Simulation summary

Formula  Space group  System  Functional  Remark  Result  lab value
(010)-oriented monoclinic Y3Sc7 surface  C2/m, No. 12  film 4.7 angstroms in thickness  LDA  -  electron work function 2.93 eV  -
monoclinic Cs2CdBiH  P2_1/m, No. 11  -  r2SCAN+rVV10  -  cell volume per atom 38.5 Å³ per atom  -
Y0.5Gd0.5TiO3  Pnma, No. 62  random-alloy phase  r2SCAN+U  -  site-averaged size of the atomic-sphere spin moment on gadolinium 6.82 Bohr magnetons; site-averaged size of the atomic-sphere spin moment on titanium 0.67 Bohr magnetons  -
LaCuGe3  Cmmm  -  r2SCAN  -  bare plasma frequency ωpl 3.93 eV; vF,rms 6.28 ×10⁵ m/s; bulk resistivity × electron mean free path 21.9 ×10⁻¹⁶ Ω m²; lowest free-carrier plasma energy 2.37 eV; maximum Drude plasma frequency 4.59 eV; figure of merit ρλ along the optimal transport axis 17.3 ×10⁻¹⁶ Ω m²  -
alpha-Ti  P63/mmc  -0.8% uniaxial strain along [1-100]  r2SCAN  -  cell volume per atom 17.2 Å³ per atom  unstrained Ti (P63/mmc): volume = 17.64 Å³/atom (diffraction)
tetragonal Cs4GeSe4  P4_2/nmc, No. 137  -  r2SCAN+rVV10  -  shortest Ge–Se distance 2.37 angstrom; shortest Cs–Se distance 3.61 angstrom  -
orthorhombic GaNbO4  Cmmm, No. 65  -  r2SCAN  -  net magnetization 0.00 Bohr magnetons per atom  -
Y4PTeSe2  P2/m  -  r2SCAN+rVV10  -  modulus of elasticity in shear 47.3 GPa; modulus of elasticity in tension 118 GPa; Poisson coefficient 0.25; mass density 5.62 g/cm3; hydrostatic bulk modulus 79.5 GPa; A^U 1.1  -
B1 PbTe  -  -  HSE06  -  computed smallest direct gap 1.20 eV; computed band gap with SOC 0.25 eV  smallest direct gap = 0.32 eV (rocksalt, 300 K), band gap = 0.31 eV (rock salt, 300 K)
orthorhombic Cu2ZnGeSe2S2  Fmm2, No. 42  -  r2SCAN + SOC  The undoped crystal's own electrons and holes change the coefficient by 10 μV/K or more up to 10¹⁸ per cm³ at 600 K and up to 10¹⁹ at 900 K, and the second set's often at heavier doping and lower temperature too. Those values, of which some even have their sign reversed, hang on the gap, and on giving electrons and holes the same relaxation time. r2SCAN usually makes a gap too narrow. HSE06 gives these bands a gap of 1.13 eV  ratio of c-axis electrical conductivity to relaxation time at room temperature without doping 0.00051 ×10¹⁸ per Ω m s; ratio of c-axis electrical conductivity to relaxation time at 600 K without doping 0.070 ×10¹⁸ per Ω m s; ratio of c-axis electrical conductivity to relaxation time at 900 K without doping 0.49 ×10¹⁸ per Ω m s  -
orthorhombic NaIn2Cl3  Immm, No. 71  -  r2SCAN+rVV10  -  CBM effective mass 0.39 m_0  -
53.4SnO2-30.4ZnO-11.5ZrO2-4.7In2O3 glass (mol%)  -  -  r2SCAN+rVV10  a learned potential made the glass  Cahill-Pohl minimum thermal conductivity at room temperature 0.96 W/m·K; high-temperature minimum thermal conductivity (Cahill model) 1.1 W/m·K; longitudinal wave velocity 5.24 km/s; shear-wave velocity VS 2.65 km/s  -
tetragonal NH4AgWS4  I-4, No. 82  -  r2SCAN+rVV10  -  electric field gradient (EFG) Vzz at sulfur nuclei 4.20 ×10²¹ V/m²; ηQ(S) 0.73; magnitude of the S quadrupole coupling constant 7.05 MHz; highest NQR transition frequency for S 3.82 MHz  -
hexagonal PuPtGeH  P-6m2, No. 187  -  r2SCAN  -  net magnetization 0.00 Bohr magnetons per atom  -
cubic NaAg3ZrSe4  P-43m, No. 215  -  HSE06  -  enthalpy of formation -0.86 eV per atom  -
orthorhombic KNaTe  Pnma, No. 62  for T = 300 K  r2SCAN+rVV10  -  heat-carrier mean free path (median) 20 nm; median velocity of the phonons responsible for heat conduction 1.7 km/s; τ_median of heat-conducting phonons 11 ps  -
CaCuP2  Cmcm  -  r2SCAN  -  single-crystal elastic constant C11 120 GPa; single-crystal elastic constant C12 57.0 GPa; single-crystal elastic constant C13 66.9 GPa; single-crystal elastic constant C22 184 GPa; single-crystal elastic constant C23 46.7 GPa; single-crystal elastic constant C33 133 GPa  -
triclinic Rb4H4Te2O10·10H2O  P-1, No. 2  valence-band holes  HSE06 + SOC  The holes are so heavy that they may hop rather than move in bands, which the calculation assumes  thermoelectric power (TEP) at 900 K with doping of 1e+18 per cubic centimetre 826 μV K⁻¹; thermoelectric power (TEP) at 900 K with doping of 1e+19 per cubic centimetre 628 μV K⁻¹; thermoelectric power (TEP) at 900 K with doping of 1e+20 per cubic centimetre 430 μV K⁻¹; thermoelectric power (TEP) at 900 K with doping of 1e+21 per cubic centimetre 231 μV K⁻¹  -
Cu3(AsO4)2  P-1  -  r2SCAN+U with independent particles and r2SCAN+U's gap, where absorption reaches 1 per μm  by direct transitions alone, 0.23 eV above the indirect gap  photon energy at which the absorption coefficient reaches 1 μm⁻¹ 2.41 eV  -
monoclinic Pd8Pt2Ge  C2/m, No. 12  -  r2SCAN  -  interband ε2 at 0.5 eV 161; interband ε2 at 0.75 eV 91; interband ε2 at 1 eV 60; interband ε2 at 1.25 eV 42; interband ε2 at 1.5 eV 32; interband ε2 at 2 eV 19  -
rhombohedral HgCl2  R-3m, No. 166  keeping the CdCl2 lattice  rev-vdW-DF2  -  K0 28 GPa  -
rhombohedral RbAmO2  R-3m, No. 166  -  r2SCAN  -  E_above_hull 0.0 meV/atom; cohesion energy 4.72 eV per atom; mass density 8.12 g/cm3; spin-orbit-corrected formation energy per atom -2.590 eV per atom  -
TbPo  Fm-3m  -  r2SCAN+rVV10  -  modulus of elasticity in shear 16.8 GPa; modulus of elasticity in tension 46.2 GPa; Poisson coefficient 0.38; mass density 9.79 g/cm3; hydrostatic bulk modulus 62.2 GPa; A^U 43  -
tetragonal KLiZn2O3  P4_2/mnm, No. 136  -  r2SCAN  -  E_above_hull 0.0 meV/atom; cohesion energy 3.68 eV per atom; mass density 4.28 g/cm3  -